HSE06 predicts that KPdPuS3 [Cmcm, No. 63] has a theoretical minimum direct band gap of 1.19 eV. GW (G₀W₀@r2SCAN) gives TlSmTe2 [R-3m, No. 166] (remark: 4f levels left out) a theoretical minimum direct band gap of 2.37 eV, a Z(VBM) of 0.79, a Z_CBM of 0.78, a theoretical band-gap energy (incl. SOC) of 1.32 eV and a theoretical direct gap Eg,dir with spin-orbit coupling included of 2.20 eV. B3LYP gives Mn3Ta2O8 [I4_1/a, No. 88] a theoretical minimum direct band gap of 3.92 eV. HSE06 predicts that GdO2 [C2/m, No. 12] has a theoretical minimum direct band gap of 5.74 eV. B3LYP gives rock-salt MnO [Fm-3m] a theoretical minimum direct band gap of 3.93 eV. GW (G₀W₀@r2SCAN) predicts that ScInS3 [Cmc2_1, No. 36] has a theoretical minimum direct band gap of 3.28 eV, a Z(VBM) of 0.76, a Z_CBM of 0.76, a theoretical band-gap energy (incl. SOC) of 3.17 eV and a theoretical direct gap Eg,dir with spin-orbit coupling included of 3.28 eV. HSE06 gives Cs2HfTe3O12 [R-3m] a theoretical minimum direct band gap of 3.86 eV, a theoretical band-gap energy (incl. SOC) of 3.39 eV and a theoretical direct gap Eg,dir with spin-orbit coupling included of 3.87 eV. r2SCAN+rVV10 gives FrTlCl2 [R-3m, No. 166] a theoretical minimum direct band gap of 3.86 eV, a theoretical band-gap energy (incl. SOC) of 3.38 eV and a theoretical direct gap Eg,dir with spin-orbit coupling included of 3.67 eV. HSE06 gives ThOTe [P4/nmm] a theoretical minimum direct band gap of 1.42 eV, a theoretical band-gap energy (incl. SOC) of 1.06 eV and a theoretical direct gap Eg,dir with spin-orbit coupling included of 1.06 eV. Measurements on it find an optical gap of 1.45 eV (at an unstated temperature, by optical absorption, on a single crystal). HSE06 predicts that Lu2UO6 [Immm, No. 71] has a theoretical minimum direct band gap of 2.92 eV. HSE06 gives Sr2EuTe3 [P-3m1, No. 164] a theoretical minimum direct band gap of 1.87 eV. HSE06 gives Cs3TaP8 [I4/mcm] a theoretical minimum direct band gap of 2.12 eV and a theoretical band-gap energy (incl. SOC) of 2.04 eV.